Calculated properties

AgNiCl2F3 (space group C2/c, No. 15) | HSE | calculated minimum direct energy gap: 1.55 eV
Ta2O5 (space group Cm, No. 8), interstitial Ta | HSE | E(+5/+4) - E_VBM: 3.65 eV | E_CBM - E(+5/+4): 0.99 eV | E(+4/+3) - E_VBM: 3.67 eV | E_CBM - E(+4/+3): 0.97 eV | E(+3/+1) - E_VBM: 4.11 eV | E_CBM - E(+3/+1): 0.53 eV
fergusonite LaNbO4 (space group C2/c, No. 15) | GGA-PBEsol | calculated band gap E_g: 3.63 eV; vs expt.: band gap 4.35 eV (monoclinic fergusonite, powder, UV-vis diffuse reflectance)
inverse Heusler Fe2CoGe | GGA-PBEsol | mean atomic volume: 11.2 Å3/atom
GaSi3C3N (space group Pm, No. 6) | LDA | E_f: -0.42 eV atom⁻¹
La2Rh6B (space group Fm-3m, No. 225) | r²SCAN | lightness (L*): 77 | CIELAB a*: -9 | b* coordinate in CIELAB colour space: 12 | C* value in CIELAB color space: 14
RbHoSnBr6 (space group P312) | r2SCAN+rVV10 (remark: 4f levels left out) | E_hull: 33 meV atom⁻¹ | ρ_calc: 4.13 g/cc | formation energy with SOC: -1.655 eV atom⁻¹
In2SiSe5 (space group Pnnm, No. 58) | r2SCAN+rVV10 | net spin moment: 0.00 μB/atom